Ba2SrH3O3Br3 (R3) / DFT (PBEsol) / lowest q = 0 optical phonon frequency ν_opt (minus sign if imaginary): 37.92 cm^-1 / ⟨ε∞⟩: 3.340 / isotropically averaged refractive index n(λ → ∞): 1.828 / extraordinary minus ordinary refractive index: -0.055
Pd5Ag (Cmmm) / DFT (r2SCAN) / reflectance at 450 nm: 62 % / reflectance at 550 nm: 66 % / reflectance at 633 nm: 69 % / reflectance at 650 nm: 70 %
Li2AlGaSe2Te2 (P1) / DFT (r2SCAN) (remark: doubtful) / hole conductivity effective mass (directional harmonic mean): 0.742 mₑ
Mn2Sc2O7 (Fd-3m) / r2SCAN+U / heat of formation: -2.83 eV/atom
ordered IrIn0.2Al0.8 (P4/mmm) / DFT (r2SCAN) / heat of formation: -0.87 eV/atom
C8H7CoN3OS2 (P-1) / r2SCAN+rVV10 / net magnetization: 0.00 Bohr magnetons per atom
tellurium(IV) oxide (C2), (100)-plane biaxial strain: -3% / DFT (PBEsol) (remark: doubtful: it relaxed to a cell whose proportions differ from the given one's by over 8%) / calculated Eg (direct): 2.853 eV [expt.: unstrained TeO2 (alpha-TeO2 (paratellurite), P41212): smallest direct gap = 3.79 eV (powder, diffuse reflectance spectroscopy)]
Ca4RhSn8 (Pmm2) / DFT (r2SCAN) / DOS at EF: 0.50 per eV per atom
Zn4Te3Se (P-43m) / HSE06 with spin–orbit coupling / ratio of electrical conductivity to relaxation time at 900 K without doping: 5.8e-05 ×10¹⁸ per Ω m s
MnP2O7 (P-1) / r2SCAN+U / net magnetization: 0.00 Bohr magnetons per atom
Ru3Al2Si4 (Cmcm) / DFT (r2SCAN) / heat of formation: -0.59 eV/atom
Ti2GaN (P6_3/mmc), ε_[0001] = +1.5%, uniaxial / hybrid DFT (HSE06) / atomic volume: 12.9 Å³/atom
Rb2YAcSe4 (P2/m) / r2SCAN+rVV10 / atomic volume: 33.1 Å³/atom
Pnma GdScO3(001) on Pm-3m KZnF3(110) / r2SCAN+rVV10 / work of separation: 2.25 J m-2 / shortest distance across the interface: 1.93 Å / interface dipole Δ: -0.38 eV
AgZn2GaSe4 (I-42m) / DFT (PBEsol) / lowest q = 0 optical phonon frequency ν_opt (minus sign if imaginary): 44.71 cm^-1
LaCo6Si6 (C2/m), double counting: fixed, bands: r2scan, kelvin: 600 / r2SCAN+DMFT at 600 K with a fixed double counting / magnetic-ion share of the DMFT DOS at the gap edge where that share is smaller (0 if gapless or if a wide band sets the gap): 0.00 %
Na2YbGeO4 (I-42m) / DFT (r2SCAN) (remark: may be too low, without LO-TO splitting) / upper limit of the phonon spectrum: 690 cm^-1
Ba2TiRuO6 (P4/mmm) / optB88-vdW / mean density of states in a window of roughly ±0.4 eV centred on EF: 0.371 states/eV per atom
LiCoBO3 (P-1) / r2SCAN+U / effective electron mass in the b direction: 6.1 mₑ
LaYAg4 (Cmmm) / DFT (r2SCAN) / 44 component of the elastic stiffness tensor in Voigt notation: 22.4 GPa / 55 component of the elastic stiffness tensor in Voigt notation: 13.2 GPa / 66 component of the elastic stiffness tensor in Voigt notation: 18.1 GPa
Y2MgPd3 (P-3m1) / DFT (r2SCAN) / Mg-site Vzz: -0.25 ×10²¹ V/m² / (Vxx − Vyy)/Vzz at the Mg site: 0.00 / magnitude of the Mg quadrupole coupling constant: 1.18 MHz / highest-frequency Mg NQR line: 0.354 MHz
PbPdPt2O6 (Cmmm) / r2SCAN+rVV10 / heat of formation: -0.78 eV/atom
LaTmS3 (Pnma) / hybrid DFT (HSE06) (remark: 4f levels left out) / calculated smallest direct gap: 1.60 eV [expt.: band gap = 1.6 eV (diffuse reflectance)]
Li7AlNb2O10 (P1) / DFT (r2SCAN) / heat of formation: -2.65 eV/atom
Tm3AuO6 (P-1) / DFT (r2SCAN) / energy spacing of the two uppermost valence bands: 0.28 eV
BaEu2Mn2O7 (Cmcm) / r2SCAN+U / ωp: 1.41 eV / square root of the mean-square Fermi velocity: 1.13 ×10⁵ m/s / ρ0 × λ: 45.6 ×10⁻¹⁶ Ω m² / minimum unscreened plasma frequency: 0.86 eV / maximum Drude plasma frequency: 1.63 eV / ρ × λ (best axis): 37.3 ×10⁻¹⁶ Ω m²
HgSn2Br6 (C2/m) / r2SCAN+rVV10 / atomic volume: 30.6 Å³/atom
CaSnNb2O8 (I-4m2) / DFT (r2SCAN) / reflectivity R(λ = 589 nm): 13.91 % / index of refraction at 589 nm: 2.190 / k (589 nm): 0.000 / index of refraction at 193 nm: 2.305 / k (193 nm): 1.144
Ag2CrS2F (P-3m1) / DFT (r2SCAN) / shear modulus μ: 15.0 GPa / Young's modulus: 42.6 GPa / Poisson's ratio ν: 0.42 / D_calc: 5.92 g cm⁻³ / K: 83.6 GPa / universal anisotropic index: 4.9
C20H16Cu2N4O21V8 (P-1) / r2SCAN+rVV10 / electron m* at 14° relative to [1−10]: 21 mₑ
Pt6GaGe (I-42m) / DFT (r2SCAN) / dNN(Pt–Ge): 2.49 Å / dNN(Pt–Ga): 2.55 Å
CaBi6V4O20 (P-1), point defect N_{O}, Wyckoff position 2i (0.06, 0.81, 0.42), at the chemical potential limit that most favours the defect / r2SCAN with HSE06 band edges / ΔEf(q = +3) with the Fermi energy at the VBM: -0.83 eV / ΔEf(q = +2) with the Fermi energy at the VBM: -0.10 eV / ΔEf(q = 0) with the Fermi energy at the VBM: 3.53 eV / ΔEf(q = -1) with the Fermi energy at the VBM: 4.72 eV